{"formula": "Mn7As4Cl2O16 (Pbca, 116 atoms per cell, 293 K, diffraction)", "source": "measured", "unit cell volume": "1591 Å³, or 13.72 Å³ per atom"}